Computed values

When Pd4BiSb (C2/m) is calculated with r2SCAN meta-GGA, the calculated band gap with spin-orbit coupling is 0.00 eV.

When rhombohedral Bi₂Te₃ (#166) is calculated with dielectric-dependent hybrid r2SCAN, the calculated band gap with spin-orbit coupling is 0.27 eV. In experiments on Bi2Te3 (rhombohedral, R-3m), the band gap is 0.14 eV (ceramic, 300 K, FTIR optical absorption).

When orthorhombic SrTaO₃ (#62) is calculated with HSE06 hybrid DFT, the calculated band gap with spin-orbit coupling is 0.00 eV.

We ran r2SCAN meta-GGA on YbPa3O8 (Pm-3m) and found that its calculated band gap with spin-orbit coupling is 0.00 eV.

When tetragonal Ti₃WC₄ (#139) is calculated with r2SCAN meta-GGA, the calculated band gap with spin-orbit coupling is 0.00 eV.

We ran r2SCAN+rVV10 on Ag2BiSnTe4 (P2/m) and found that its calculated band gap with spin-orbit coupling is 0.00 eV.

We ran HSE06 hybrid DFT on BiCu2Te2 (P63/mmc) and found that its calculated band gap with spin-orbit coupling is 0.00 eV.

We ran HSE06 hybrid DFT on cubic InSb (#216) and found that its calculated band gap with spin-orbit coupling is 0.09 eV. Experiment gives it a band gap of 0.17 eV (ZnS type, 298 K).